compound & symmetry & system & theory & remark & result & expt. \\
\hline
Cs2NaInBi2 & Ibam, orthorhombic & - & r2SCAN+rVV10 & - & ratio of bulk modulus to shear modulus 2.21; longitudinal sound velocity 2.18 km/s; shear wave velocity 1.16 km/s; v_m 1.29 km/s; Debye temperature 112 K; minimum lattice thermal conductivity 0.21 W/m·K & - \\
La2Pt4ZnGa3 & P-4m2, tetragonal & - & DFT (r2SCAN) & - & R at λ = 450 nm 41 %; R at λ = 550 nm 49 %; R at λ = 633 nm 57 %; R at λ = 650 nm 57 % & - \\
AgIn & Pmmn & - & DFT (r2SCAN) & - & color coordinate L* 91; a* value 0.00; CIELAB b* -1; C*_ab 1 & - \\
In impurity at the Ga site of the NiAl(001)/GaAs(001) heterointerface & - & incorporated dose: 1.56x10^14 at/cm2 & DFT (r2SCAN) & an idealized interface; this method failed its lab check on Si and Ge & E_rel (Ga site, GaAs interior, main interface site = 0) 0.09 eV; relative energy (Ga-site substitution in the 6th GaAs atomic layer vs. main interfacial site) 0.09 eV; relative energy for Ga-site substitution in the fourth GaAs atomic layer (main interface site = 0) 0.08 eV; energy for Ga-site substitution in the second GaAs atomic layer with respect to the main interfacial site 0.00 eV & - \\
ringwoodite (dimagnesium silicate) & - & - & GAM & - & V/N 9.6 A^3/atom & volume = 9.36 Å³/atom (diffraction) \\
Y6Ge2PSe3 & C2/m, monoclinic & - & DFT (r2SCAN) & - & V/N 24.5 A^3/atom & - \\
LaYGaAl & Amm2, orthorhombic & - & DFT (r2SCAN) & - & ρλ along the worst axis 34.6 ×10⁻¹⁶ Ω m²; current spin polarization 1 % & - \\
DyVB4 & Pbam, orthorhombic & - & DFT (r2SCAN) & - & ΔE_f -0.79 eV atom⁻¹ & - \\